DFT results

At the HSE06 + SOC level, valence-band holes in Bi3ScO6 (P21/c) shows a Seebeck coefficient (1e+18 cm⁻³ doping, 300 K) of 608 uV/K, a Seebeck coefficient (1e+19 cm⁻³ doping, 300 K) of 414 uV/K, a Seebeck coefficient (1e+20 cm⁻³ doping, 300 K) of 243 uV/K and a Seebeck coefficient (1e+21 cm⁻³ doping, 300 K) of 104 uV/K.
According to r2SCAN+rVV10, Cs2AgInCl6 double perovskite (Fm-3m) has an elastic constant C11 of 56.6 GPa, an elastic constant C12 of 23.1 GPa and an elastic constant C44 of 12.8 GPa.
At the r²SCAN level, Pt5InSi (P4/mmm) shows a Tc with μ* = 0.10 of 0.00 K and a Tc with μ* = 0.16 of 0.00 K.
According to r2SCAN + SOC, Co3Rh5 (Cmmm) has a magneto-crystalline anisotropy energy density K_MCA of 0.85 MJ/m³, a magnetic anisotropy ΔE of 0.18 meV per magnetic atom, a magnetic hardness parameter κ of 0.95, a theoretical maximum energy product of 237 kJ/m³ and a spin magnetization μ₀M of 1.09 T.
At the r2SCAN+rVV10 level, RbCe2Se3 (P63/mmc) shows an average net Bader charge per Rb atom of 0.78 e, an average net Bader charge per Ce atom of 1.67 e and an average net Bader charge per Se atom of -1.37 e.
According to HSE06, NaTlCa2O4 (Imma) has a calculated bandgap energy of 2.6 eV.
At the r²SCAN level, SrCuIrO6 (C2) shows a Cu 3d PDOS per atom integrated over occupied states of 9.0, a centre of gravity of the occupied Cu 3d states with respect to the top of the valence band of -3.09 eV, an Ir 5d PDOS per atom integrated over occupied states of 5.8, a centre of gravity of the occupied Ir 5d states with respect to the top of the valence band of -5.73 eV, an O 2p PDOS per atom integrated over occupied states of 4.9 and a centre of gravity of the occupied O 2p states with respect to the top of the valence band of -3.15 eV.
At the r²SCAN level, La2Ag6Zn3 (P-62m) shows a NN Ag–Zn separation of 2.61 angstrom and a NN La–Ag separation of 3.25 angstrom.
At the PBEsol level, Pt3Au2 (P-3m1) (+1% isotropic strain within the (11-20) plane) shows an average volume per atom of 16 A^3/atom.
According to r2SCAN+rVV10, La-Ti-O glass (cation ratio La:Ti = 57:43) (remark: a learned potential made the glass) has a site-averaged La Born charge of 4.27 e, a site-averaged O Born charge of -2.51 e and a site-averaged Ti Born charge of 4.38 e.
According to r2SCAN+U, Cu2GaAlO4 (P-3m1) has a calculated bandgap energy of 2.0 eV. In experiments on CuAl0.5Ga0.5O2 (alloy, R-3m), the band gap is 2.84 eV (optical absorption).
According to r2SCAN+rVV10, Sc6Ge7Br (Cmcm) has an elongation ratio of the Wulff shape of 1.03, an equilibrium morphology flatness of 5.49, a dominant facet family's share of the equilibrium crystal shape (ECS) area of 74 %, a Wulff-shape surface energy Σγ_hkl A_hkl/ΣA_hkl of 0.47 J/m² and an E_f of a 5 nm nanoparticle of -0.775 eV atom⁻¹.
At the r2SCAN+rVV10 level, Fr3TlAs (Cmcm) shows an energy width ΔE of the hyperbolic window of 0.34 eV and a mean imaginary part of the interband dielectric function from 800 to 2500 nm of 5.4.
According to r²SCAN, Ni2Ga3 (P-3m1) (remark: metallic, and in good metals electrons carry most of the heat) has a κ_e (Wiedemann–Franz, 300 K) of 110 W/m·K, a ratio of bulk to shear moduli (K/G) of 1.87, a longitudinal sound velocity of 5.56 km s⁻¹, a shear-wave speed c_s of 3.10 km s⁻¹, a mean acoustic wave velocity of 3.45 km s⁻¹, a Debye temperature of 431 K and a κ_L,min of 1.1 W/m·K.
At the r²SCAN level, Y5RuIr2 (Pbam) shows a mean imaginary part of the interband dielectric function from 800 to 2500 nm of 35.
At the HSE06 level, MgSc4Ag5 (P4/mmm) shows a calculated bandgap energy of 0.0 eV.